DFT results

Formula  Space group  Case  Theory  Remark  Result  measured
AlGaMgSe$_4$  #82  -  r2SCAN+rVV10  -  per-axis rms displacement of Mg atoms from equilibrium at 0 K 0.061 Å; per-axis rms displacement of Ga atoms from equilibrium at 0 K 0.044 Å; per-axis rms displacement of Al atoms from equilibrium at 0 K 0.053 Å; per-axis rms displacement of Se atoms from equilibrium at 0 K 0.045 Å  -
MnSe$_8$Sn$_2$V  #2  -  rVV10  not the ground state; doubtful: it relaxed to a cell whose proportions differ from the given one's by over 8%  energy relative to the composition-weighted average of MnSnSe$_4$ and VSnSe$_4$ in their C2/m forms 6.103 meV/atom; Poisson's ratio (Hill) 0.322  -
BaCdOSe  #186  +1.5% biaxial strain in the (0001) plane  PBEsol  -  lowest optical phonon frequency at Γ (imaginary shown as negative) 40.51 cm-1; average high-frequency dielectric constant 5.766; isotropically averaged refractive index n(λ → ∞) 2.401; signed birefringence (n$_ε$ − n$_ω$) -0.302  -
Ge2Sb4STe7  Pm  -  rVV10  doubtful: the gap is so narrow that the bands may be inverted  electron band mass 0.18 m_e  -
Ba$_2$InO$_6$Os  #225  -  HSEsol  not the ground state  volume 13 Å^3/atom  -
Cl$_{10}$MgO$_6$P$_4$  #2  -  r2SCAN+rVV10  -  E$_{hull}$ 0.0 meV/atom; cohesive energy 3.85 eV atom⁻¹; crystal density 2.13 g/cm3  density 2.04 g/cm³ (single crystal, X-ray density, X-ray diffraction)
tantalum monoxide(1 1 1) surface  #221  -  r2SCAN  -  surface formation energy 2.4 J m-2  -
MoSi$_4$Ti  #12  -  HSE06  -  enthalpy of formation -0.5 eV atom⁻¹  -
Ga$_2$SSe$_2$  #44  -  HSE06  -  calculated band-gap energy 2.4 eV  -
CoPt4  I4/m  -  r2SCAN+SOC  -  net spin moment 0.7 μ_B/atom  -
Sr3SbBO3  P63/mmc  Te on Sb's site, in the growth that favours it most  r2SCAN with HSE06 band edges  -  ΔH$_f$ (E$_F$ = E$_{VBM}$ + E$_g$/2) -0.06 eV  -
CdCo$_2$Se$_4$  #227  -  HSE06  -  calculated band-gap energy 1.0 eV  -
YAl8  Pnma  -  r2SCAN  -  distance between nearest aluminum atoms 2.58 Å; minimum yttrium–aluminum bond distance d$_{min}$ 2.98 Å  -
Y2Co2Al  C2/c  -  r2SCAN  -  elastic stiffness C11 137 GPa; elastic stiffness C12 62.2 GPa; elastic stiffness C13 62.7 GPa; elastic stiffness C22 107 GPa; elastic stiffness C23 62.9 GPa; elastic stiffness C33 136 GPa  -
Sr2Ir5Ga4  Fmmm  -  r2SCAN  -  g(E$_F$) 0.57 per eV per atom  -
AgNa$_2$NiO$_4$  #10  -  r2SCAN+U  -  calculated direct gap E$_g$^dir 0.77 eV  -
Br$_2$CN$_2$Pb$_2$  #12  -  r2SCAN shifted to the HSE06 gap + spin-orbit coupling  -  E$_{onset}$ (direct absorption, α = 1/μm) 3.00 eV; calculated energy difference ΔE (absorption onset minus band gap) 0.27 eV; E$_{onset}$ (direct absorption, α = 10/μm) 3.34 eV; α at 589 nm (direct transitions only) 0.00 per μm; ideal PCE at 0.5 μm absorber thickness (direct transitions only) 4.7 %  -
F$_3$FrRb$_2$  #71  -  r2SCAN  -  electron DOS effective mass 0.42 m_e; electron effective density of states (Nc) at 300 K 6.8e+18 per cm³; energy difference between the first and second conduction bands 1.80 eV; valence-band hole effective mass 1.5 m_e; effective hole mass for density of states calculations 11 m_e; 300 K effective density of valence-band states N$_V$ 8.7e+20 per cm³  -
Sr2Pd3CuGa4  P-4m2  -  r2SCAN  -  unscreened free-carrier plasma energy ħω_p 5.15 eV; smallest principal value of unscreened ħω_p 4.03 eV; lowest plasmon frequency 11.72 eV; plasmonic quality factor −ε$_1$/ε$_2$ at 633 nm 1.2; solar absorptance at zero transmittance 27 %; luminous transmittance of a 10 nm thick film 37 %  -
FeLaSi  #129  -  r2SCAN  -  silicon electric field gradient (V$_{zz}$) 0.95 ×10²¹ V/m²; η of the EFG at Si 0.10  -
Bi$_2$OSr$_4$  #11  neutral bismuth self-interstitial (Bi$_{\mathrm{i}}$), 28-atom cell, from the pure elements  LDA  doubtful: it includes the strain energy of another functional's geometry  E$_{form}$ 0.2 eV  -
lithium carbide  #71  -  r2SCAN  without LO-TO splitting  maximum zone-center phonon frequency (no LO-TO splitting) 1930 cm-1  highest zone-centre phonon 1872 cm⁻¹ (powder, Raman at room temperature)
InMg$_3$N$_3$(0 0 1) surface  #10  -  r2SCAN  -  surface IP 4.1 eV  -
nickel disulfide  #58  on the lattice of NiSe2  PET-OMat-S (machine-learned potential)  -  lowest optical phonon frequency at Γ (imaginary shown as negative) 89.20 cm-1  -
Ca$_2$MnNpO$_6$  #148  -  r2SCAN+U  -  manganese site moment 4.05 Bohr magnetons; neptunium site moment 1.40 Bohr magnetons; oxygen site moment -0.05 Bohr magnetons  -
CMgN$_2$Ti$_2$  #164  double counting: fixed, bands: pbesol, kelvin: 600  PBEsol+DMFT at 600 K with a fixed double counting, paramagnetic  -  paramagnetic DMFT band gap 0.0 eV; DMFT mass renormalization 1.05; Sommerfeld constant per formula unit calculated within DMFT 1.4 mJ/(mol K²); largest dynamically screened local magnetic moment along a single axis in the paramagnetic phase (DMFT) 0.02 Bohr magnetons; largest instantaneous local magnetic moment along one axis from DMFT 1.42 Bohr magnetons  -
Ga$_2$SeTe  #160  -  evGW@r2SCAN  -  calculated E$_g$ (direct) 1.552 eV  GaTe0.5Se0.5 (alloy, monoclinic, C2/m): band gap 1.8 eV (nanostructure, photoluminescence)
AlHoNi  #189  -  r2SCAN  -  plasma frequency 4.07 eV; √⟨v_F²⟩ 3.81 ×10⁵ m/s; figure of merit ρ$_{0λ}$ 12.3 ×10⁻¹⁶ Ω m²; lowest free-carrier plasma energy 3.35 eV; largest intraband plasma frequency 5.22 eV; resistivity × MFP along the best axis 7.96 ×10⁻¹⁶ Ω m²  -
Cmcm Ta$_3$N$_5$ (110)/P4/nmm SnO (001)  -  -  r2SCAN+rVV10  -  ideal work of separation (W$_{sep}$) 0.542 J m-2; closest atomic contact across the interface 2.95 Å; interfacial dipole 0.631 eV  -
CuIrS$_4$Sn(1 0 0) surface  #74  half a plane of Sn termination above S  r2SCAN  -  surface formation energy 0.7 J m-2  -
CuNi$_4$Sc  #216  -  r2SCAN  the magnetic order is undecided  net spin moment 0.2 μ_B/atom  -
BaCaCrF$_7$  #13  -  r2SCAN+U  without LO-TO splitting  maximum zone-center phonon frequency (no LO-TO splitting) 619 cm-1  -